Laboratory data

As measured, La2MgCu2 (P4/mbm, Z = 2, X-ray diffraction) is found to have a volume of the unit cell of 248.6 Å³.

Y2Ni7 (rhombohedral Gd2Co7 type, R-3m, hexagonal axes, 54 atoms per cell, hexagonal setting, powder XRD) was studied experimentally, and its volume of the unit cell equals 769.4 Å³.

As measured, Ca (γ, bcc, Im-3m, 2 atoms per cell) is found to have a volume of the unit cell of 89.92 Å³.

As measured, AgIrF7 (Pnma, 36 atoms per cell, diffraction) is found to have a volume of the unit cell of 552.7 Å³.

As measured, GdBrH2 (R-3m, hexagonal axes, Z = 6) is found to have a volume of the unit cell of 391.6 Å³.

CeV2Al20 (CeCr2Al20 type, Fd-3m, 184 atoms per cell) was studied experimentally, and its volume of the unit cell equals 3080 Å³.

As measured, ThMn2 (C14, P63/mmc, 12 atoms per cell) is found to have a volume of the unit cell of 232.8 Å³.

As measured, Cs5Hg19 (I4/m, Z = 2) is found to have a volume of the unit cell of 1507 Å³.

As measured, LiMg2Ga (Fm-3m, Z = 4, diffraction) is found to have a volume of the unit cell of 283.5 Å³.

As measured, Cs3FeBr5 (Cs3CoCl5 type, I4/mcm, Z = 4, powder, X-ray diffraction) is found to have a volume of the unit cell of 1415 Å³.

VS (NiAs type (B8), P63/mmc, 4 atoms per cell) was studied experimentally, and its volume of the unit cell equals 56.8 Å³.

Al3Nb (tetragonal, I4/mmm, Z = 2) was studied experimentally, and its volume of the unit cell equals 127.6 Å³.

RbLiMo3O10 (Pnma, 60 atoms per cell, 296 K, diffraction) was studied experimentally, and its volume of the unit cell equals 875.1 Å³.

As measured, YB6O12 (R3c, hexagonal axes, Z = 6, 100 K, diffraction) is found to have a volume of the unit cell of 1241 Å³.

Mg24Y5 (αMn type, I-43m, Z = 2) was studied experimentally, and its volume of the unit cell equals 1424 Å³.

As measured, VPt2 (Immm, Z = 2, diffraction) is found to have a volume of the unit cell of 86.34 Å³.

Ba5Nb4O15 (Ba5Ta4O15 type, P-3m1, 24 atoms per cell) was studied experimentally, and its volume of the unit cell equals 341.1 Å³.

As measured, Fe2O3 (alpha, rhombohedral (corundum type), R-3c, hexagonal axes, Z = 6, 300 K, hexagonal setting, powder XRD) is found to have a volume of the unit cell of 301 Å³.

As measured, BaF2 (Fm-3m, 12 atoms per cell, 298 K) is found to have a volume of the unit cell of 238.3 Å³.

NdH7CS2NO8 (P21/c, 80 atoms per cell, 293 K, diffraction) was studied experimentally, and its volume of the unit cell equals 825 Å³.

Ga2O3 (α (corundum), R-3c, hexagonal axes, 30 atoms per cell) was studied experimentally, and its volume of the unit cell equals 288.7 Å³.

As measured, CuH5C2O4Cl (P21/c, Z = 4, 100 K, diffraction) is found to have a volume of the unit cell of 540.9 Å³.

CoH18CN6ClO3 (P213, 120 atoms per cell, diffraction) was studied experimentally, and its volume of the unit cell equals 1001 Å³.

As measured, CsBe2BO3F2 (R32, hexagonal axes, 27 atoms per cell, 293 K, diffraction) is found to have a volume of the unit cell of 366.7 Å³.

Ga2Pd5 (Pnma, 28 atoms per cell, diffraction) was studied experimentally, and its volume of the unit cell equals 411.4 Å³.

As measured, Ag3AuSe2 (I4132, Z = 8, diffraction) is found to have a volume of the unit cell of 985.1 Å³.

RhF3 (R-3c, hexagonal axes, 24 atoms per cell) was studied experimentally, and its volume of the unit cell equals 280.4 Å³.

As measured, LiB3O5 (Pna21, Z = 4, 98 K, diffraction) is found to have a volume of the unit cell of 327.4 Å³.

As measured, CaH6C5O4 (R-3, hexagonal axes, 288 atoms per cell, 293 K, diffraction) is found to have a volume of the unit cell of 3192 Å³.

As measured, Yb5Pb3 (P63/mcm, 16 atoms per cell, diffraction) is found to have a volume of the unit cell of 521.8 Å³.

As measured, MoC (NaCl type, Fm-3m, 8 atoms per cell) is found to have a volume of the unit cell of 78.51 Å³.

As measured, BiPO4 (ximengite, P3121, Z = 3) is found to have a volume of the unit cell of 273.7 Å³.